Simulation summary

At the r2SCANh level, Pb₂IClF₂ [P4mm] shows a ΔH_f of -1.8 eV/atom.

According to r2SCAN+rVV10, RbBr₃ [P2₁] has a ΔH_f of -1.0 eV/atom. Measurements on RbBr3 (Pnma) find a formation enthalpy of -100 kcal/mol (298 K).

According to r²SCAN, AcPbO₂Cl [Cmcm] has a ΔH_f of -2.6 eV/atom.

At the r2SCAN+rVV10 level, TiTaO4I [Pm] (no spin) shows a ΔH_f of -2.7 eV/atom.

According to HSE, stannite CdCu₂GeSe₄ [I4̄2m] has a ΔH_f of -0.5 eV/atom.

According to GGA-PBE, AlBePdLi [F4̄3m] has a ΔH_f of -0.4 eV/atom.

At the GGA-PBEsol level, Ni₂ZrLiH₅ [P4/mmm] shows a ΔH_f of -0.4 eV/atom.

According to r2SCAN+D4, HgC₄F₆ [P1̄] has a ΔH_f of -0.9 eV/atom.

According to PBE0, rock-salt RbF [Fm3̄m] has a ΔH_f of -2.7 eV/atom. Experimentally, it has a formation enthalpy of -131 kcal/mol (rock salt).

According to GGA-PBE, Sn₂RhTb₂ [C2/m] has a ΔH_f of -0.8 eV/atom.

At the PET-OMat-S (machine-learned potential) level, B2 RuGa [Pm3̄m] shows a ΔH_f of -0.3 eV/atom. In experiments on it, the formation enthalpy is -70.8 kJ/mol, or -0.3669 eV/atom (powder, high-temperature direct synthesis calorimetry).

At the r2SCAN+rVV10 level, TiZrI₄ [Pmn2₁] shows a ΔH_f of -1.0 eV/atom.

At the r²SCAN level, Ba3GeN [Pnma] shows a ΔH_f of -0.6 eV/atom.

At the LDA level, AuLiGe [P6₃/mmc] shows a ΔH_f of -0.4 eV/atom.

At the SevenNet-0 (machine-learned potential) level, MoHfN₂ [P6̄m2] shows a ΔH_f of -1.0 eV/atom.

According to GGA-PBE, TiSnS4 [I-4] has a ΔH_f of -0.7 eV/atom.

According to GGA-PBEsol, SrTlPb2 [P4/mmm] has a ΔH_f of -0.4 eV/atom.

According to r²SCAN, RaAg₂Cu₂C₆N₆ [Immm] has a ΔH_f of 0.1 eV/atom.

According to HSE, ZnBaO₂ [P3₁21] has a ΔH_f of -2.1 eV/atom.

According to r²SCAN, TlPd [Pm3̄m] has a ΔH_f of -0.1 eV/atom.

According to GGA-PBE, Zn₂La [Imma] has a ΔH_f of -0.4 eV/atom. Experimentally, it has a formation enthalpy of -101 kJ/mol (at 298 K, by solution calorimetry in tin).

According to r²SCAN, Al₂BO₃F₃ [R32] has a ΔH_f of -3.1 eV/atom.

At the HSEsol level, In₂AsP [P4̄m2] shows a ΔH_f of -0.3 eV/atom.

According to r2SCAN+rVV10, V₂O₂F [I4/mmm] has a ΔH_f of -2.7 eV/atom.